Computed values

Q: What does r²SCAN+rVV10 give for monoclinic Lu₂WO₆ (001) covered by monoclinic Cu₂SiSe₃ (010)?
A: The work of separation (WoS) is 1.27 J/m2, the minimum atom–atom distance between film and substrate is 1.63 Å and the potential step due to the interface dipole is 0.95 eV.

Task: estimate the r2SCAN meta-GGA result for Tl₂GaF₈ [No. 12].
Answer: Tl-site V_zz -11.5 ×10²¹ V/m², electric field gradient asymmetry η at the thallium nucleus 0.07, Ga-site V_zz -5.55 ×10²¹ V/m², electric field gradient asymmetry η at the gallium nucleus 0.18, abs(C_Q) for Ga 22.9 MHz and highest-frequency Ga NQR line 11.5 MHz

Task: estimate the a photodiode's simulation (drift-diffusion, with HSE06's gap and AMSET on r²SCAN's bands) result for Rb2Cd2Si2O7 [P-31m].
Answer: PD bandwidth 4.04 GHz, bandwidth-efficiency product 4.04 GHz, photocurrent density at saturation 270.9 A/cm² and QE (λ = 193 nm) 100 %

Q: What does SevenNet-l3i5 (machine-learned potential) give for VRuCoSi3 [R3m] (at 12 GPa)?
A: The lowest optical phonon frequency at Γ (imaginary shown as negative) is 70.40 cm⁻¹.

Task: estimate the r2SCAN meta-GGA result for the In₂UO₆(112̄0) surface [No. 150].
Answer: specific surface energy 1.1 J/m2

Q: What does r²SCAN+rVV10 give for MnFeSe₂ [No. 115]?
A: The mean phonon frequency ⟨ω⟩ for Mn atoms is 186 cm⁻¹, the mean phonon frequency ⟨ω⟩ for Fe atoms is 176 cm⁻¹ and the mean phonon frequency ⟨ω⟩ for Se atoms is 146 cm⁻¹.

Task: estimate the r2SCAN meta-GGA result for Al₃SiCN₃ [No. 6].
Answer: calculated E_gap 4.2 eV

Q: What does r2SCAN meta-GGA give for LaMnSi2 [Cmcm]?
A: The volume per atom is 20 Å3/atom.
In experiments on it, the volume is 18.86 Å³/atom (293 K, diffraction).

Q: What does r²SCAN+U+rVV10 give for K₄Cr₃Cl₁₀ [No. 139]?
A: The density of states at the Fermi level is 0.13 per eV per atom.

Q: What does r²SCAN+rVV10 give for Y8Sn3Te4Se [R-3m]?
A: The maximum ρλ over the transport axes is 31.7 ×10⁻¹⁶ Ω m².

Task: estimate the r²SCAN+U result for CaMo₂O(PO₄)₂ [No. 62].
Answer: P–O nearest-neighbor distance 1.50 Å, Mo–O nearest-neighbor distance 2.02 Å and Ca–O nearest-neighbor distance 2.39 Å

Q: What does r2SCAN meta-GGA give for Sc₄AlC₂Bi [No. 187]?
A: The imaginary dielectric function ε_2 (interband only) at 3 eV is 8.3 and the imaginary dielectric function ε_2 (interband only) at 5 eV is 7.8.

Q: What does r2SCAN meta-GGA give for Pd2Cu3Ag2 [C2/m]?
A: The density of states at the Fermi level is 0.28 per eV per atom.

Q: What does MACE-MPA-0+D3(BJ) (machine-learned potential) give for substitutional arsenic on the tellurium site in RbAuTe [No. 194] (1 out of 8)?
A: The substitution energy E_sub is 0.9 eV.

Task: estimate the r2SCAN meta-GGA result for Ca₆PtO₈ [No. 225].
Answer: 11 component of the elastic stiffness tensor in Voigt notation 225 GPa, 12 component of the elastic stiffness tensor in Voigt notation 57.5 GPa and 44 component of the elastic stiffness tensor in Voigt notation 58.4 GPa

Q: What does r²SCAN+rVV10 give for I-4 Zr3Te(100) on Fm-3m NaCl(100), fit 2 (remark: this method failed a lab check: work of separation)?
A: The work of separation (WoS) is 0.648 J/m2.

Q: What does HSE06 hybrid DFT give for electrons trapped by the film itself in glassy In–Ga–Zn–O (14.3 at.% In, 14.3 at.% Ga, 14.3 at.% Zn and 57.1 at.% O) (site-averaged) (remark: this method failed its lab check; a learned potential made the glass; only 1 of 6 sites gave a value)?
A: The effective U for charge state -1 is -0.19 eV.

Task: estimate the r2SCAN meta-GGA result for NaLi₂(CO₃)₂ [No. 2].
Answer: volume per atom 11 Å3/atom

Task: estimate the r²SCAN+rVV10 result for SrCaMgAs2 [Cmc21].
Answer: 44 component of the elastic stiffness tensor in Voigt notation 29.6 GPa, 55 component of the elastic stiffness tensor in Voigt notation 39.6 GPa and 66 component of the elastic stiffness tensor in Voigt notation 44.7 GPa

Q: What does r2SCAN meta-GGA give for Hf₂FeAu [No. 123]?
A: The lightness in the CIE L*a*b* color space is 73, the CIE 1976 a* coordinate is 1, the b* (CIELAB color) is -2 and the C*_ab is 3.

Q: What does r2SCAN meta-GGA give for AlAmO3 [I4/mcm]?
A: The enthalpy of formation is -3.3 eV atom⁻¹.

Q: What does r2SCAN meta-GGA give for Sc₄HfAs₅ [No. 71]?
A: The imaginary dielectric function ε_2 (interband only) at 3 eV is 13 and the imaginary dielectric function ε_2 (interband only) at 5 eV is 10.

Task: estimate the rVV10 result for Na₂PtI₆ [No. 148].
Answer: bulk modulus B 18 GPa

Task: estimate the r²SCAN+rVV10 result for Rb₂HgCdBr₆ [No. 12].
Answer: calculated E_gap 1.2 eV

Task: estimate the HSE06 hybrid DFT result for Na₃Ho₂ScSe₆ [No. 12] (remark: 4f levels left out).
Answer: calculated smallest direct band-gap energy E_g,dir 3.05 eV

Task: estimate the r²SCAN + SOC result for C₅H₄Cl₂Cu₃N₃ [No. 11] (remark: The undoped crystal's own electrons and holes change the coefficient by 10 μV/K or more up to 10¹⁸ per cm³ at 600 K and up to 10²⁰ at 900 K, and the second set's often at heavier doping and lower temperature too. Those values, of which some even have their sign reversed, hang on the gap, and on giving electrons and holes the same relaxation time. r2SCAN usually makes a gap too narrow. HSE06 gives these bands a gap of 2.11 eV; The holes are so heavy that they may hop rather than move in bands, which the calculation assumes).
Answer: intrinsic conductivity normalised by the relaxation time τ at 600 K 0.0016 ×10¹⁸ per Ω m s and intrinsic conductivity normalised by the relaxation time τ at 900 K 0.038 ×10¹⁸ per Ω m s

Task: estimate the r2SCAN meta-GGA result for YCuBC [No. 129].
Answer: n(Y 4d) per atom summed over filled states 1.9, n(Cu 3d) per atom summed over filled states 9.6, occupied Cu 3d band centre relative to E_F -3.52 eV, n(B 2p) per atom summed over filled states 2.7, n(C 2p) per atom summed over filled states 3.3 and occupied C 2p band centre relative to E_F -3.15 eV

Task: estimate the r²SCAN+rVV10 result for Sr₂RuC₁₈H₁₈Br₆ [No. 2].
Answer: magnetization M 0.0 μB per atom

Q: What does DFT-LDA give for CsAlH₂ [No. 63] (remark: doubtful)?
A: The ε_∞ (isotropic average) is 7.269 and the long-wavelength index of refraction (isotropic average) is 2.696.

Task: estimate the HSE06 hybrid DFT result for the Y₄NbN₅(1 1 0) surface [No. 79] (15.8 Å thick).
Answer: workfunction 2.4 eV

Q: What does r²SCAN+U give for Ni₂WO₄(O₂) [No. 60]?
A: The mass density is 6.75 g/cc and the signed distance to the hull of all other phases (positive above) is 136 meV per atom.

Q: What does HSE06 hybrid DFT give for neutral interstitial aluminum in ordered In₀.₅Al₀.₅S [No. 140] (32-atom cell, μ_i = μ_i(pure element)) (remark: doubtful: it includes the strain energy of another functional's geometry)?
A: The E_f is 2.6 eV.